Q: What does RPBE give for YbCl2 (Pbca, #61)?
A: The volume per atom is 27.9 Å3/atom.
In experiments on YbCl2 (Pbca), the volume is 25.61 Å³/atom (diffraction).

Task: estimate the r2SCAN+D3(BJ)+SOC result for NbPdSi (Pnma, #62) (uniaxial [100] strain of +1%).
Answer: volume per atom 14.9 Å3/atom

Q: What does r2SCAN give for LaPtAlGe2 (I4mm, #107)?
A: The volume per atom is 20.2 Å3/atom.

Q: What does r2SCAN give for Sc5Ag4Al (P4/mmm, #123) (under biaxial strain of -0.75% in the (100) plane)?
A: The volume per atom is 19.7 Å3/atom.

Task: estimate the r2SCAN+U result for MgNiSiO4 olivine.
Answer: volume per atom 10.2 Å3/atom

Q: What does MS-B86bl give for ZrNbCr4 (F-43m, #216)?
A: The volume per atom is 14.2 Å3/atom.

Q: What does r2SCAN give for GeNb2N4 (P41212)?
A: The volume per atom is 11.4 Å3/atom.

Task: estimate the r2SCAN result for V6CN (C2/c, #15).
Answer: volume per atom 11.5 Å3/atom

Q: What does r2SCAN give for CuNi2Co (P4/mmm)?
A: The volume per atom is 10.9 Å3/atom.

Task: estimate the r2SCAN result for RhSnTe (P21/c, #14).
Answer: volume per atom 22.6 Å3/atom

Task: estimate the HSE06 result for hexagonal GdInO3.
Answer: volume per atom 14.4 Å3/atom
Measurements on it find a volume of 14.27 Å³/atom (273 K, diffraction).

Q: What does r2SCAN give for Li2GaAlSi2O8·2H2O (P21, #4)?
A: The volume per atom is 10.7 Å3/atom.

Task: estimate the BEEF-vdW result for Co4Ni2Al5In (I4/mmm, #139).
Answer: volume per atom 12.5 Å3/atom

Task: estimate the r2SCAN result for Ni8Pt2Ge (C2/m, #12).
Answer: volume per atom 11.7 Å3/atom

Q: What does r2SCAN+rVV10 give for C18H46Cl2N2O2Si2 (P-1)?
A: The volume per atom is 8.6 Å3/atom.

Task: estimate the SevenNet-0 (machine-learned potential) result for Cr3S4 (R-3, #148) (at 4 GPa).
Answer: volume per atom 16.4 Å3/atom
When Cr3S4 (C2/m) at ambient pressure is measured, the volume is 15.71 Å³/atom (diffraction).

Q: What does r2SCAN give for FePd6Al (Cmmm, #65)?
A: The volume per atom is 14.5 Å3/atom.

Q: What does r2SCAN+U give for CaLaMnCrO6 (Pc)?
A: The volume per atom is 11.1 Å3/atom.

Q: What does r2SCAN give for Rb5AuO (C2/c, #15)?
A: The volume per atom is 48.0 Å3/atom.

Task: estimate the r2SCAN result for CsCl-type FeAl (without spin polarization).
Answer: volume per atom 11.4 Å3/atom
Measurements on FeAl (Pm-3m) find a volume of 12.32 Å³/atom (diffraction).

Q: What does r2SCAN give for Pd3GaSn2 (Cmcm)?
A: The volume per atom is 18.8 Å3/atom.

Q: What does r2SCAN give for YPaS3 (Pnma, #62)?
A: The volume per atom is 21.7 Å3/atom.

Q: What does PBEsol give for Hf6CoPd2 (Amm2, #38)?
A: The volume per atom is 18.5 Å3/atom.

Task: estimate the r2SCAN+U+rVV10 result for KAgMnBr6 (P312, #149).
Answer: volume per atom 31.6 Å3/atom

Task: estimate the HSE06 result for wurtz-stannite Ag2CdSiS4.
Answer: volume per atom 22.5 Å3/atom

Q: What does r2SCAN give for La5In4 (C2/m, #12)?
A: The volume per atom is 33.6 Å3/atom.

Task: estimate the r2SCAN result for Ti6Pt7Al16 (Fm-3m, #225).
Answer: volume per atom 15.5 Å3/atom

Q: What does r2SCAN+rVV10 give for Hf2N (P42/mnm)?
A: The volume per atom is 15.2 Å3/atom.

Task: estimate the r2SCAN+rVV10 result for Ag2ZnP2S6 (C2/c, #15).
Answer: volume per atom 20.4 Å3/atom

Q: What does r2SCAN give for YScAg2 (P4/mmm)?
A: The volume per atom is 21.9 Å3/atom.

Task: estimate the r2SCAN+D4 result for LaSb3S6 (Pc, #7).
Answer: volume per atom 25.1 Å3/atom

Q: What does vdW-DF-cx give for As2O5 (P212121, #19)?
A: The volume per atom is 12.3 Å3/atom.
Experiment gives As2O5 (P212121) a volume of 12.07 Å³/atom (diffraction).